Computed values

wurtzite InN in P63mc, at 6 GPa by LDA -> cell volume per atom 14.4 A^3/atom [observed: InN (P63mc) at ambient pressure: volume 15.39 Å³/atom (diffraction)]
Cs2HfS3 in C2/m by r2SCANh -> ΔHf -1.71 eV/atom
HfMoC in P3m1 by PBEsol -> min. optical phonon freq. at Γ (imag. as negative) 129.3 1/cm, phonon-limited basal-plane resistivity at room temperature 103.2 μΩ-cm, c-axis electron-phonon resistivity at room temperature 139.8 μΩ-cm, electron-phonon coupling strength λ 0.637, electron MFP at room temperature 1.744 nm
Sr3PCl3 in Pm-3m by PBEsol's harmonic phonons, and in part a learned potential's expansion of a structure that it relaxed and DFT didn't -> zero-point renormalization of the band gap -100 meV, band gap renormalization at room temperature relative to the static lattice -116 meV, bandgap temperature coefficient dE_g/dT at room temperature -0.159 meV/K
ruthenium oxide (RuO2) in P4_2/mnm, (001) biaxial strain, ε = +3% by PBEsol -> electronic density of states near the Fermi level (within about 0.2 eV) 0.755 states/eV per atom, Drude plasma energy ħω_p averaged over directions 3.615 eV, free-carrier plasma energy in the ab plane 3.640 eV, Drude ħω_p (c-axis component) 3.563 eV, direction-averaged ρλ 10.71 10⁻¹⁶ Ω m², in-plane ρ0 × λ (⊥ c) 11.02 10⁻¹⁶ Ω m² [observed: unstrained RuO2 (P42/mnm): plasma energy 5.22 eV (Drude term of Drude-Lorentz fit, bulk), plasma energy 3.16 eV (in the basal plane, reflectivity)]
LiPtAg in F-43m by r2SCAN -> net magnetization 0.00 Bohr magnetons per atom
HfNiGe in F-43m, -1.2% biaxial strain in the (001) plane by PBEsol -> calculated band gap 0.55 eV
elemental gallium (Ga) in Fmmm by PBE+D3(BJ) -> mass per unit volume 6.227 g/cm3, average nearest-neighbor distance ⟨dNN⟩ 2.679 Å, lattice constant a 3.870 Å, lattice parameter b 3.905 Å, c-axis lattice parameter 9.842 Å, mean Ga-site bond distance (CN = 3) 2.726 Å [observed: Ga (alpha (A11), Cmce): density 5.91 g/cm³]